Computed values

formula & symmetry & case & functional & result & experimental value \\
\hline
strontium aluminum silicide SrAlSi & P$\bar{6}$m2, no. 187 & - & r2SCAN with the coupling to phonons & linear specific heat coefficient at the r2SCAN level 4.77 mJ/(mol K²) & SrAlSi (phase not stated): Sommerfeld coefficient 5.4 mJ/(mol K²) \\
K4Te3 & R-3m & - & a learned potential, harmonic, on a structure that the potential relaxed and DFT didn't & MLIP ratio of the top to the bottom of the first phonon gap (1 if gapless) 1; zero-point energy from a machine-learned potential 17.3 meV per atom; vibrational entropy at 298 K from a machine-learning potential 332.5 J/(mol K) & - \\
zirconium phosphide Zr$_{3}$P & Pnma, no. 62 & - & PBEsol, quasi-harmonic to first order, at constant pressure, with the electrons' part, if any & heat capacity at constant pressure at 300 K by PBEsol 95.2 J/(mol K) & - \\
bismuth gallium oxide BiGaO$_{3}$ & Cm, no. 8 & - & PBEsol, harmonic & top-to-bottom frequency ratio of the lowest-lying gap in the PBEsol phonon spectrum (1 when there is no gap) 1; zero-point vibrational energy calculated with PBEsol 57.1 meV per atom; PBEsol vibrational entropy S$_{vib}$ at 298 K 122.0 J/(mol K) & - \\
ordered CsIn$_{0.5}$Ga$_{0.5}$Te$_{2}$ & I$\bar{4}$2m, no. 121 & - & r2SCAN, harmonic, at constant volume & constant-volume heat capacity at 298 K (r2SCAN, harmonic approximation) 97.6 J/(mol K) & - \\
ordered CuBr$_{0.75}$Cl$_{0.25}$ & P$\bar{4}$3m, no. 215 & - & DFT-PBEsol & average linear thermal expansion coefficient at 300 K 9.830 10⁻⁶/K; thermodynamic Grüneisen parameter γ$_{th}$ at 300 K 0.881; isobaric heat capacity at 300 K 48.44 J/(mol K); S(298.15 K) 86.66 J/(mol K) & - \\
bismuth manganese oxide BiMn$_{2}$O$_{6}$ & P$\bar{3}$1m, no. 162 & - & r2SCAN+U, harmonic & ω$_{upper}$/ω$_{lower}$ of the lowest-lying phonon gap (r2SCAN+U, 1 if none) 1.19; zero-point energy (r2SCAN+U) 70.6 meV per atom; vibrational entropy at 298 K (r2SCAN+U) 157.5 J/(mol K) & - \\
Hf$_{2}$Os$_{3}$Al$_{9}$ intermetallic & Cmcm, no. 63 & - & a learned potential, quasi-harmonic to first order, at constant pressure, on a structure that the potential relaxed and DFT didn't & heat capacity at constant pressure at 300 K by a learned potential 312 J/(mol K) & - \\
hexagonal close-packed lutecium (Lu) & - & - & PET-OMAD-S (machine-learned potential) & softest optical mode frequency at q = 0 (negative if unstable) 65.85 cm-1; average linear thermal expansion coefficient at 300 K 9.963 10⁻⁶/K; linear thermal expansivity normal to the c-axis at 300 K 8.377 10⁻⁶/K; linear thermal expansion coefficient parallel to the c axis at 300 K 13.14 10⁻⁶/K; thermodynamic Grüneisen parameter γ$_{th}$ at 300 K 0.941; isobaric heat capacity at 300 K 24.80 J/(mol K) & linear thermal expansion coefficient 9.9 10⁻⁶/K (hcp, 298 K), linear thermal expansion coefficient 4.8 10⁻⁶/K (A3 (hP2), single crystal, in the basal plane, 297 K), linear thermal expansion coefficient 20 10⁻⁶/K (A3 (hP2), single crystal, along c, 297 K), Grüneisen parameter 1.15 (hcp), heat capacity 27.1 J/(mol K) (hcp, 293 K) \\
insoluble anhydrite (anhydrous calcium sulfate) (CaSO4) & - & - & DFT-PBEsol & softest optical mode frequency at q = 0 (negative if unstable) 57.61 cm-1; average linear thermal expansion coefficient at 300 K 12.80 10⁻⁶/K; thermodynamic Grüneisen parameter γ$_{th}$ at 300 K 1.152; isobaric heat capacity at 300 K 101.70 J/(mol K); S(298.15 K) 109.14 J/(mol K) & linear thermal expansion coefficient 16 10⁻⁶/K (293 to 873 K), heat capacity 23.82 cal/(mol K) (anhydrite, 298 K, insoluble form), standard entropy 106.69 J/(mol K) (anhydrite (insoluble)) \\
Hf2TiC2N & P-3m1 & - & PET-OMAD-S (machine-learned potential) & S(298.15 K) 107.16 J/(mol K) & - \\
potassium nickel chromium fluoride KNiCrF$_{6}$ & P$\bar{3}$1c, no. 163 & element: Ni & harmonic phonons (r2SCAN+U+rVV10, with PBEsol+U's Born charges) & ω$_{upper}$/ω$_{lower}$ of the lowest-lying phonon gap (r2SCAN+U, 1 if none) 1.06; zero-point energy (r2SCAN+U) 53.7 meV per atom; vibrational entropy at 298 K (r2SCAN+U) 214.2 J/(mol K); phonon heat capacity at 298 K in the harmonic approximation (r2SCAN+U) 186.3 J/(mol K); Ni-projected mean phonon frequency from r2SCAN+U 233 cm-1; mean force constant of the nickel sublattice at the r²SCAN+U level 244 N/m & - \\
scandium titanium oxide ScTiO$_{3}$ & R3c, no. 161 & double counting: following, kelvin: 600 & PBEsol+DMFT at 600 K & magnetic-ion share of the DMFT DOS at the gap edge where that share is smaller (0 if gapless or if a wide band sets the gap) 0.0 %; electronic heat capacity coefficient by DMFT 38.0 mJ/(mol K²) & - \\
CaPbTe2 & P4/mmm & - & PET-OMAD-S (machine-learned potential) & average linear thermal expansion coefficient at 300 K 16.98 10⁻⁶/K; thermodynamic Grüneisen parameter γ$_{th}$ at 300 K 1.647; isobaric heat capacity at 300 K 100.32 J/(mol K); S(298.15 K) 193.80 J/(mol K) & - \\
K2LaBrF4 & P4/mmm & - & PBEsol, quasi-harmonic to first order, at constant pressure & heat capacity at constant pressure at 300 K by PBEsol 192.8 J/(mol K) & - \\
SrAg2Si2 & I4/mmm & - & DFT-PBEsol & softest optical mode frequency at q = 0 (negative if unstable) 90.88 cm-1; average linear thermal expansion coefficient at 300 K 14.90 10⁻⁶/K; thermodynamic Grüneisen parameter γ$_{th}$ at 300 K 1.871; isobaric heat capacity at 300 K 120.60 J/(mol K); S(298.15 K) 175.05 J/(mol K) & - \\
Sc$_{3}$In intermetallic & Pm$\bar{3}$m, no. 221 & - & DFT-PBEsol & softest optical mode frequency at q = 0 (negative if unstable) 143.9 cm-1; average linear thermal expansion coefficient at 300 K 12.10 10⁻⁶/K; thermodynamic Grüneisen parameter γ$_{th}$ at 300 K 1.292; isobaric heat capacity at 300 K 101.12 J/(mol K); S(298.15 K) 145.40 J/(mol K) & - \\
pyrite-type ruthenium diselenide (RuSe2) & - & under 6 GPa & DFT-PBEsol & softest optical mode frequency at q = 0 (negative if unstable) 138.8 cm-1; average linear thermal expansion coefficient at 300 K 5.692 10⁻⁶/K; thermodynamic Grüneisen parameter γ$_{th}$ at 300 K 1.448; isobaric heat capacity at 300 K 68.25 J/(mol K); S(298.15 K) 76.89 J/(mol K) & RuSe2 (Pa-3) at ambient pressure: linear thermal expansion coefficient 8.87 10⁻⁶/K (powder, 298 K, X-ray diffraction), heat capacity 69.9 J/(mol K) (298.15 K, adiabatic calorimetry); RuSe2 (pyrite type, Pa-3) at ambient pressure: standard entropy 81.6 J/(mol K) (298 K) \\
UNpSe5 & P42mc & temperature: 300 & PET-OMat, anharmonic (SCPH), at 300 K, on a structure that the potential relaxed and DFT didn't & volume at 300 K from SCPH with a machine-learned potential 23.39 Å³/atom; MLP-based SCPH phonon entropy S$_{ph}$ at 300 K 298.2 J/(mol K) & - \\
LuTiO$_{3}$ perovskite & - & - & r2SCAN+U, harmonic, at constant volume & phonon heat capacity at 298 K in the harmonic approximation (r2SCAN+U) 98.0 J/(mol K) & - \\
PaNi$_{2}$ intermetallic & Fd$\bar{3}$m, no. 227 & - & PET-MAD, quasi-harmonic to first order, at constant pressure, on a structure that the potential relaxed and DFT didn't & heat capacity at constant pressure at 300 K by a learned potential 75.0 J/(mol K) & - \\
LaHg$_{3}$ intermetallic & P6$_{3}$/mmc, no. 194 & - & PET-OMat, harmonic, on a structure that the potential relaxed and DFT didn't & MLIP ratio of the top to the bottom of the first phonon gap (1 if gapless) 1; zero-point energy from a machine-learned potential 10.8 meV per atom; vibrational entropy at 298 K from a machine-learning potential 237.6 J/(mol K) & - \\
Th$_{3}$GeC & Cmcm, no. 63 & - & PET-OMat, quasi-harmonic to first order, at constant pressure (on a structure that the potential relaxed and DFT didn't) & heat capacity at constant pressure at 300 K by a learned potential 119.5 J/(mol K) & - \\
LaAgPb$_{2}$ intermetallic & P4/nmm, no. 129 & - & PET-OMAD-S (machine-learned potential) & softest optical mode frequency at q = 0 (negative if unstable) 25.07 cm-1; average linear thermal expansion coefficient at 300 K 21.44 10⁻⁶/K; thermodynamic Grüneisen parameter γ$_{th}$ at 300 K 2.145; isobaric heat capacity at 300 K 102.68 J/(mol K); S(298.15 K) 216.48 J/(mol K) & - \\
cesium erbium zinc telluride CsErZnTe$_{3}$ & Cmcm, no. 63 & element: Cs & a learned potential, harmonic, on a structure that the potential relaxed and DFT didn't & MLIP ratio of the top to the bottom of the first phonon gap (1 if gapless) 1; zero-point energy from a machine-learned potential 18.2 meV per atom; vibrational entropy at 298 K from a machine-learning potential 283.2 J/(mol K); MLIP-predicted mean cesium phonon frequency 55 cm-1; √⟨u²⟩ per Cartesian direction for Cs at T = 298 K (machine-learned force field) 0.158 Å & - \\
Ba$_{3}$Al$_{3}$SiGe$_{2}$H$_{3}$ & R3, no. 146 & - & PET-OMAD-S (machine-learned potential) & average linear thermal expansion coefficient at 300 K 14.64 10⁻⁶/K; thermodynamic Grüneisen parameter γ$_{th}$ at 300 K 1.298; isobaric heat capacity at 300 K 230.2 J/(mol K); S(298.15 K) 321.0 J/(mol K) & - \\
ordered Cd$_{0.5}$Zn$_{0.5}$CO$_{3}$ & P$\bar{1}$, no. 2 & - & r2SCAN, harmonic, at constant volume & constant-volume heat capacity at 298 K (r2SCAN, harmonic approximation) 79.0 J/(mol K) & - \\
ordered SrSe$_{0.5}$S$_{0.5}$ & P4/mmm, no. 123 & - & DFT-PBE & average linear thermal expansion coefficient at 300 K 15.62 10⁻⁶/K; thermodynamic Grüneisen parameter γ$_{th}$ at 300 K 1.542; isobaric heat capacity at 300 K 49.18 J/(mol K); S(298.15 K) 77.14 J/(mol K) & - \\
lithium borocarbide (LiBC) & P6$_{3}$/mmc, no. 194 & - & r2SCAN, harmonic, at constant volume & constant-volume heat capacity at 298 K (r2SCAN, harmonic approximation) 39.0 J/(mol K) & - \\
CuIr intermetallic & P$\bar{6}$m2, no. 187 & - & PET-OMAD-S (machine-learned potential) & softest optical mode frequency at q = 0 (negative if unstable) 115.1 cm-1; average linear thermal expansion coefficient at 300 K 9.924 10⁻⁶/K; linear thermal expansivity normal to the c-axis at 300 K 7.974 10⁻⁶/K; linear thermal expansion coefficient parallel to the c axis at 300 K 13.82 10⁻⁶/K; thermodynamic Grüneisen parameter γ$_{th}$ at 300 K 2.422; isobaric heat capacity at 300 K 48.68 J/(mol K) & - \\
chalcopyrite ZnGeP2 & I-42d & - & DFT-PBEsol & softest optical mode frequency at q = 0 (negative if unstable) 92.66 cm-1; average linear thermal expansion coefficient at 300 K 5.316 10⁻⁶/K; thermodynamic Grüneisen parameter γ$_{th}$ at 300 K 0.720; isobaric heat capacity at 300 K 87.88 J/(mol K); S(298.15 K) 107.56 J/(mol K) & linear thermal expansion coefficient 5 10⁻⁶/K (tetragonal, single crystal, along c), heat capacity 78.4 J/(mol K) (single crystal), standard entropy 121.4 J/(mol K) \\
hcp Mg & P63/mmc & - & DFT-PBEsol & S(298.15 K) 31.52 J/(mol K) & standard entropy 7.77 cal/(mol K) (298 K, heat capacity integration) \\